Formula; Symmetry; Case; Theory; Result; experiment
KSnAs; P63mc; -; r²SCAN+rVV10; theoretical Eg 0.8 eV; optical gap = 0.65 eV (from a Tauc plot for an indirect gap, at an unstated temperature, by diffuse reflectance)
K6YBi3; #44; -; r²SCAN+rVV10; E_form -0.5 eV per atom; -
L10 AuCu; -; (001) in-plane biaxial strain of +1%; DFT-PBEsol; out-of-plane strain ε⊥ for the (001) orientation -1.574 %; -
NaNbSi2O7·3H2O; P1; -; DFT-r2SCAN; "formation energy with respect to competing phases 30 meV per atom; cohesion energy 5.00 eV per atom"; -
ScGe2SbTe5; #156; -; DFT (LDA); CBM effective mass 0.37 m₀; -
KV(SO4)2; C2/m; -; DFT-r2SCAN; cell volume per atom 14 Å3/atom; -
K2NaAlF6; Fm-3m; -; DFT-PBEsol; bulk modulus B0 50 GPa; -
In3PAsSb(010); #44; 6.5 Å thick layer; PW91; VBM depth below vacuum 4.7 eV; -
Hf2O3(OH)2; #11; -; DFT-HSE06; "theoretical smallest direct gap 6.14 eV; D_calc 7.94 g cm⁻³; formation energy with respect to competing phases 109 meV per atom"; -
Al3AsSb2; P3m1; +3% uniaxial strain along [0001]; WC; theoretical min. direct gap 0.280 eV; -
CdMgS2; #156; -; PET-OMAD-S (machine-learned potential); E_form -1.0 eV per atom; -
ZrCuSi; #129; -; DFT-r2SCAN; r2SCAN square-wire resistivity ρ (w = 8 nm, T = 300 K) 32.5 μΩ cm; -
Na2ZrO3; C2/c; -; r²SCAN+rVV10; magnetic moment per atom 0.0 Bohr magnetons per atom; -
Ta2VCN2; Amm2; -; DFT-PBEsol; "D_calc 11.50 g cm⁻³; average nearest-neighbor distance ⟨dNN⟩ 1.995 Å; unit-cell parameter a 2.879 Å; lattice constant b 8.962 Å; lattice parameter c 5.068 Å; average nearest-neighbor distance at the 3-coordinate V site 1.918 Å"; -
NaHf3P4; #166; -; DFT-PBEsol; room-temperature resistivity 75 μΩ cm; -
NiS2; #58; -; HSE06+D3; "largest atomic magnetic moment 1.47 μB; magnetisation μ0M 0.00 T; energy of the lowest non-ferromagnetic order relative to the ferromagnetic state -73 meV per magnetic atom"; NiS2 (phase not stated): ordered moment = 1.17 μB (for Ni, composite of 1.0 and 0.6 muB components, below weak-ferromagnetic transition, non-unique structure, neutron diffraction)